Simulation summary

Within DFT-r2SCAN, MgPb3S3Se [R3m, rhombohedral] is found to have a volume of 25.0 Å3/atom. Within DFT-PBEsol, BiNbO4 [Cmc2_1, orthorhombic] is found to have a volume of 13.7 Å3/atom. In experiments on BiNbO4 (P-1), the volume is 13.55 Å³/atom (diffraction). CrTa2O6 [C2/m, monoclinic] was studied in r2SCAN+U, where its volume equals 12.5 Å3/atom. As measured, CrTa2O6 (P21/c) has a volume of 11.64 Å³/atom (diffraction). zinc-blende CdS [F-43m] (+0.8% uniaxial strain along [111]) was studied in Stillinger-Weber (force field), where its volume equals 25.0 Å3/atom. When unstrained CdS (F-43m) is measured, the volume is 24.81 Å³/atom (diffraction). Within DFT-r2SCAN, Hf4NiAuP2 [Pm] is found to have a volume of 17.2 Å3/atom. Zn3HgSn8 [Pm-3m] was studied in vdW-DF3-opt1, where its volume equals 25.5 Å3/atom. Within DFT-r2SCAN, Ba2CaB2O6 [R-3m, rhombohedral] is found to have a volume of 13.9 Å3/atom. In experiments on Ba2CaB2O6 (C2/m), the volume is 13.76 Å³/atom (diffraction). SiC [Pbca, orthorhombic] was studied in DFT-HSE06, where its volume equals 10.5 Å3/atom. When SiC (27-layer polytype, R3m) is measured, the volume is 10.34 Å³/atom (diffraction). Ca6HfSe8 [Fm-3m, cubic] was studied in r2SCAN+rVV10, where its volume equals 26.8 Å3/atom. Within DFT-r2SCAN, Sm3Si6N11 [P4bm, tetragonal] is found to have a volume of 12.2 Å3/atom. ordered SbTeSe0.5S0.5 [P-1, triclinic] was studied in vdW-DF3-opt2, where its volume equals 29.5 Å3/atom. Within DFT-r2SCAN, rock-salt SnS [Fm-3m, cubic] (P = 3 GPa) is found to have a volume of 23.4 Å3/atom. Measurements on SnS (Fm-3m) at ambient pressure find a volume of 24.39 Å³/atom (diffraction). Within r2SCAN+rVV10, Ag5PO4 [P-1, triclinic] is found to have a volume of 14.1 Å3/atom. YRh2Ga2 [Fmmm] was studied in DFT-HSE06, where its volume equals 17.7 Å3/atom. KGeBrF2 [P2_1/m, monoclinic] was studied in r2SCAN+rVV10, where its volume equals 23.2 Å3/atom. Within DFT-HSE06, chalcopyrite CuAlS2 [I-42d, tetragonal] is found to have a volume of 18.7 Å3/atom. Measurements on it find a volume of 18.57 Å³/atom (diffraction). Within r2SCAN+rVV10, AgC2O2 [P21/c] is found to have a volume of 11.8 Å3/atom. KAu4Sn2 [I-4c2] was studied in DFT-r2SCAN, where its volume equals 23.6 Å3/atom. When it is measured, the volume is 22.86 Å³/atom (diffraction). perovskite CaNiH3 was studied in DFT-r2SCAN, where its volume equals 8.6 Å3/atom. When it is measured, the volume is 8.96 Å³/atom (diffraction). Ho2RuPt [Fm-3m, cubic] was studied in DFT-r2SCAN, where its volume equals 19.7 Å3/atom. NbTaAl [P6_3/mmc, hexagonal] was studied in DFT-r2SCAN, where its volume equals 17.1 Å3/atom. Ti7Br16 [P2_1/c, monoclinic] was studied in r2SCAN+U+rVV10, where its volume equals 27.4 Å3/atom. In experiments on Ti7Br16 (Pnnm), the volume is 25.48 Å³/atom (diffraction). CdInSbSe [R3m, rhombohedral] was studied in DFT-r2SCAN, where its volume equals 32.2 Å3/atom. Within r2SCAN+D3(BJ)-ATM, RbBa2O6At [R-3] is found to have a volume of 18.2 Å3/atom. NaAu [Fm-3m, cubic] was studied in optPBE-vdW, where its volume equals 27.2 Å3/atom. Within AM05, La2S2Se [Immm, orthorhombic] is found to have a volume of 32.8 Å3/atom. RhPtAu2Bi6 [P2_1/c, monoclinic] was studied in r2SCAN+rVV10, where its volume equals 24.9 Å3/atom. Y5Ti3N8 [R-3m, rhombohedral] (uniaxial [1-100] strain of -1.6%) was studied in DFT-HSE06, where its volume equals 12.1 Å3/atom. Within vdW-DF2, InAl5PSb5 [P3m1, trigonal] is found to have a volume of 31.5 Å3/atom. Sr5C2Te [Cm, monoclinic] was studied in DFT-r2SCAN, where its volume equals 38.9 Å3/atom. Zr2Al [I4/mcm, tetragonal] (uniaxial [100] strain of +4.5%) was studied in MACE-MPA-0 (machine-learned potential), where its volume equals 21.0 Å3/atom. Y3CuSi2Al3 [P-62m, hexagonal] was studied in PET-OMAD-S (machine-learned potential), where its volume equals 18.6 Å3/atom.